First-principles data

Task: estimate the DFT-r2SCAN result for tetragonal Zn₄NbHf₅ (P4/mmm).
Answer: worst-axis resistivity scaling figure of merit ρ_0 × λ 50.2 ×10⁻¹⁶ Ω m²

Task: estimate the DFT-r2SCAN result for tetragonal Ir₆CoTi (P4/mmm).
Answer: distance between nearest iridium atoms 2.65 Å, Co–Ir nearest-neighbor distance 2.68 Å and Ti–Ir nearest-neighbor distance 2.70 Å

Task: estimate the DFT-r2SCAN result for orthorhombic CoDyC₂ (Amm2).
Answer: CIELAB lightness 65 and C* (CIELAB color) 7

Task: estimate the DD-RSH-CAM result for monoclinic ordered CuIn₀.₅Ga₀.₅W₂O₈ (C2).
Answer: theoretical band-gap energy 3.19 eV

Q: What does DFT-r2SCAN give for monoclinic YSr₂SbO₆ (P2₁/c)?
A: The max. phonon frequency is 743 cm⁻¹, the phonon band center is 312 cm⁻¹, the T_D derived from the average phonon frequency is 599 K, the largest phonon band gap is 74 cm⁻¹, the ZPE is 58.1 meV per atom and the specific isochoric heat capacity c_v at T = 298 K is 0.417 J g⁻¹ K⁻¹.

Q: What does DFT-r2SCAN give for tetragonal SnGa₂Sc₂ (P4/mbm)?
A: The CIELAB lightness is 80, the a* (CIELAB colour) is -2, the CIELAB yellow-blue coordinate b* is 1 and the C* (CIELAB color) is 2.

Task: estimate the r2SCAN + SOC result for holes in Mg3TeO6 (R-3) (remark: The holes are so heavy that they may hop rather than move in bands, which the calculation assumes).
Answer: 600 K Seebeck coefficient when doped to 1e+18 carriers per cubic centimeter 824 μV K⁻¹, 600 K Seebeck coefficient when doped to 1e+19 carriers per cubic centimeter 626 μV K⁻¹, 600 K Seebeck coefficient when doped to 1e+20 carriers per cubic centimeter 427 μV K⁻¹ and 600 K Seebeck coefficient when doped to 1e+21 carriers per cubic centimeter 227 μV K⁻¹

Q: What does r2SCAN+rVV10 give for orthorhombic ThSrTl₂Cl₈ (Pmmm)?
A: The Th–Cl nearest-neighbor distance is 2.77 Å, the Sr–Cl nearest-neighbor distance is 2.98 Å and the Tl–Cl nearest-neighbor distance is 3.08 Å.

Task: estimate the PET-MAD-S 1.6+D3(BJ) (machine-learned potential) result for K3CuAg2C6 (C2/m).
Answer: G_VRH 16.46 GPa, polycrystalline Young's modulus (Hill) 42.54 GPa, frequency of the highest optical mode at Γ in the computed cell 2002 cm⁻¹, ΔH_mix relative to KCuC₂ (P4/mmm) and KAgC₂ (P4/mmm) 1.877 meV per atom, Poisson's ratio (Hill) 0.292 and longitudinal wave velocity of the polycrystalline aggregate 4.432 km s⁻¹

Task: estimate the DFT-r2SCAN result for monoclinic Al₂CuO₄ (Cm).
Answer: enthalpy of formation -2.52 eV atom⁻¹
Experiment gives Al2CuO4 (Fd-3m) a formation enthalpy of -1824 kJ/mol (powder, DSC of the reaction with CO).

Q: What does r2SCAN+U give for Cs2CeCl5 (Pnma)?
A: The magnetic moment at the Ce site is 0.99 Bohr magnetons.

Task: estimate the DFT-r2SCAN result for monoclinic Mn₂Sb₃Te (Pm).
Answer: total magnetic moment per atom 0.00 μB per atom

Task: estimate the DFT-r2SCAN result for tetragonal SnGa₂Mg₂ (P4/mbm).
Answer: ω_p 7.89 eV, Fermi-surface rms average of v_F 11.9 ×10⁵ m/s, product of resistivity and mean free path 9.86 ×10⁻¹⁶ Ω m², minimum plasma frequency 7.46 eV, largest principal plasma frequency 8.69 eV and ρλ along the most favorable axis 8.57 ×10⁻¹⁶ Ω m²

Task: estimate the DFT-r2SCAN result for Sr2BiScO6 (P21/c) (at 300 K).
Answer: κ_L,a 3.6 W/mK, lattice thermal conductivity along the b axis 3.5 W/mK and LTC along the c-axis 3.8 W/mK

Task: estimate the HSE06 + SOC result for electrons in the conduction band of monoclinic Ga₂S₃ (Cm).
Answer: largest ratio of power factor to scattering time at 300 K with a thermopower of at least 100 μV/K in magnitude 5.7 ×10¹⁰ W/(m K² s)

Q: What does DFT-r2SCAN give for tetragonal AlZnIr₂ (P4/mmm)?
A: The electron–phonon coupling constant λ is 0.12, the percentage of the electron-phonon coupling constant λ from the three lowest branches is 46 %, the T_c is 0.00 K, the anisotropic superconducting transition temperature is 0.00 K, the electronic heat capacity coefficient renormalised by electron-phonon coupling is 2.3 mJ/(K² mol of formula units) and the D(E_F) including both spins is 0.22 per eV per atom.

Task: estimate the DFT-r2SCAN result for tetragonal RuNiMgP₂ (I4̄m2).
Answer: enthalpy of formation -0.61 eV atom⁻¹

Task: estimate the DFT-r2SCAN result for Ta2AlB6 (P6/mmm).
Answer: average Bader volume of Ta 11.5 Å^3, average Bader volume of Al 4.0 Å^3 and average Bader volume of B 8.8 Å^3

Task: estimate the DFT-r2SCAN result for tetragonal Ni₂LaGe₂ (I4/mmm).
Answer: theoretical band-gap energy 0.00 eV
In experiments on it, the band gap is 0 eV (a metal, no gap).

Task: estimate the LAK result for VZr2S3Se3 (P3m1) (remark: doubtful: it includes the strain energy of another functional's geometry).
Answer: enthalpy of formation -1.35 eV atom⁻¹

Task: estimate the r2SCAN+rVV10 with HSE06 band edges result for the MoO₂(001) [P4₂/mnm]/Na₃OCl(100) [Pm3̄m] interface (remark: this method failed a lab check: a barrier's change between two metals on one substrate).
Answer: n-type SBH 0.302 eV and p-type SBH 3.36 eV

Task: estimate the DFT-r2SCAN result for tetragonal CuLa₂N₂F₂ (I4/mmm) (at 300 K) (remark: metallic, and in good metals electrons carry most of the heat; the lattice part leaves out scattering by electrons, so may be too high).
Answer: lattice thermal conductivity along the a axis within a single 100 nm grain 4.9 W/mK, b-axis κ_ph within one 100 nm crystallite 4.9 W/mK and κ_L along c in a single 100 nm grain 2.4 W/mK

Q: What does DFT-r2SCAN give for K3Am(PO4)2 (P21/m)?
A: The width of the fully spin-polarized energy window below the VBM is 1.71 eV and the spin splitting between the conduction band edges is 2.49 eV.

Task: estimate the DFT-r2SCAN result for tetragonal WRu₂O₆ (P4̄2₁m).
Answer: compression modulus 266 GPa

Q: What does r2SCAN+rVV10 give for a-(Ta₂O₅)₀.₄₇₁(BaO)₀.₅₂₉ (remark: a learned potential made the glass)?
A: The average Born effective charge of Ba is 2.85 e, the average Born effective charge of O is -2.24 e and the average Born effective charge of Ta is 5.27 e.

Q: What does DFT-HSE06 give for triclinic FeVP₂O₈F₂ (P1̄)?
A: The theoretical band-gap energy is 2.53 eV.

Task: estimate the DFT-r2SCAN result for orthorhombic SnAg₂Sr₃ (Cmmm).
Answer: zz component of the Ag electric-field-gradient tensor in its principal axis system -2.44 ×10²¹ V/m², EFG asymmetry parameter η at the Ag site 0.07, zz component of the Sn electric-field-gradient tensor in its principal axis system 12.1 ×10²¹ V/m² and EFG asymmetry parameter η at the Sn site 0.05

Q: What does DFT-r2SCAN give for TaPtAl (I4mm)?
A: The resistivity–mean free path product in the basal plane is 17.47 10⁻¹⁶ Ω m² and the c-axis resistivity scaling figure of merit (ρ_0λ) is 30.27 10⁻¹⁶ Ω m².

Task: estimate the DFT-r2SCAN result for orthorhombic ZnFe₂Sc₆ (Immm).
Answer: total magnetic moment per atom 0.21 μB per atom

Q: What does DFT-r2SCAN give for orthorhombic Sn₃ZrF₁₀ (Cmcm)?
A: The E_above_hull is 68 meV per atom, the cohesive energy is 4.66 eV atom⁻¹, the density ρ is 5.07 g/cm3 and the formation enthalpy with spin-orbit coupling is -2.918 eV atom⁻¹.

Task: estimate the HSE06 + SOC result for rhombohedral In₂Zn₃Te₆ (R3).
Answer: undoped Seebeck coefficient at 900 K -348 μV K⁻¹

Q: What does DFT-r2SCAN give for rhombohedral SnPbS₂ (R3m)?
A: The density ρ is 6.25 g/cm3, the energy above the convex hull of competing phases is 55 meV per atom and the cohesive energy is 3.52 eV atom⁻¹.
In the lab, SnPbS2 (teallite, Pnma) shows a density of 6.4 g/cm³.